Computed values

We ran DD-r2SCANH+SOC on SrMg2Ti2O7 (Imm2) (at 12 GPa) and found that its calculated min. direct gap is 4.845 eV.
When the Hg₂ZnTe₃(010) surface (Cc) (film 13.5 angstroms in thickness) is calculated with N12, the calculated min. direct gap is 0.627 eV.
We ran HSE06+D3(BJ) on C₄H₉N₇ (P2₁/m) (under 4 GPa) and found that its calculated min. direct gap is 6.168 eV.
We ran r2SCANh on Sc4InN5 (Immm) and found that its calculated min. direct gap is 1.840 eV.
When Sr₃Ge₂O₇ (I4/mmm) is calculated with TASK, the calculated min. direct gap is 3.692 eV.
When Ge2SiN4 (I-42d) (+1% uniaxial strain along [001]) is calculated with GW (G0W0 from r2SCAN), the calculated min. direct gap is 4.678 eV and the median of the optical transition energies is 10.95 eV.
In experiments on Cd0.25Zn0.75S (alloy, P63mc), the band gap is 3.2 eV (film, optical absorption). When CdZn₃S₄ (P4̄m2) is calculated with HSE12, the calculated min. direct gap is 3.352 eV.
When Rb₂TeBr₄ (I4/mmm) (fixed Rb₂SeBr₄ cell) is calculated with HSE06, the calculated min. direct gap is 2.855 eV.
In experiments on AgGa0.5In0.5Te2 (alloy, I-42d), the band gap is 1.16 eV (film, 295 K, optical absorption edge). We ran HSE06 on Ag2InGaTe4 (I-4) (at 2 GPa) and found that its calculated min. direct gap is 1.224 eV.
When SrAgTeCl (P4/nmm) is calculated with LMBJ, the calculated min. direct gap is 2.303 eV.
We ran HSE06 on Mg₂SeTe (I4̄2d) ((100) plane strained biaxially by -0.75%) and found that its calculated min. direct gap is 3.228 eV.
We ran HSE06 on SrZn₂F₆ (P3̄1m) (+1% uniaxial strain parallel to [11̄00]) and found that its calculated min. direct gap is 7.336 eV.
When Zr₃S₂Se₄ (R3) is calculated with B1WC, the calculated min. direct gap is 1.981 eV.
When Cu₂MoSe₄ (I4̄2m) (applied [100]–[001] shear of +1.2%) is calculated with r2SCAN, the calculated min. direct gap is 1.240 eV.
When MgCd₄Se₃Te₂ (R3m) is calculated with TASK, the calculated min. direct gap is 1.653 eV.
When GaAl3N4 (alloy, P63mc) is measured, the band gap is 5.2 eV (film, doped, 295 K, photoluminescence). We ran r2SCAN on GaAl₃N₄ (Amm2) ((001) plane strained biaxially by -0.5%) and found that its calculated min. direct gap is 3.853 eV.
Experiment gives unstrained Si (Fd-3m) a smallest direct gap of 3.48 eV. We ran HSE06 on Si (silicon) (C2/m) (+1% uniaxial strain parallel to [100]) and found that its calculated min. direct gap is 1.184 eV.
We ran vdW-DF2 on O1-nickel dioxide (P3̄m1) (+0.8% uniaxial strain parallel to [11̄00]) (remark: doubtful: it relaxed to a cell whose proportions differ from the given one's by over 8%) and found that its calculated min. direct gap is 0.884 eV.
When SnF4 (I41md) is calculated with TASK, the calculated min. direct gap is 5.177 eV.
We ran LAK on Sc3AlN4 (C2/m) (+1.5% biaxial strain in the (001) plane, other dimensions held) and found that its calculated min. direct gap is 1.875 eV.
We ran HSE06+D3 on C₁₃H₁₆Ru (P2₁2₁2₁) and found that its calculated min. direct gap is 4.269 eV.
We ran SCAN+rVV10 on ScInGa₂N₄ (R3̄m) ((0001) plane strained biaxially by -1.2%) and found that its calculated min. direct gap is 2.300 eV.
When As₂OSeS (P1) is calculated with r2SCAN (remark: doubtful: the cells may differ in a second way, such as a distortion that only some of them made, so their differences needn't come from the stated change), the calculated min. direct gap is 1.975 eV.
We ran HSE06+D3(BJ) on BiRhI₆ (C2) (-1.5% uniaxial strain parallel to [100]) and found that its calculated min. direct gap is 1.992 eV, its strain energy E_s is 0.709 meV/atom and its uniaxial stress (+ tensile, − compressive) is -0.429 GPa.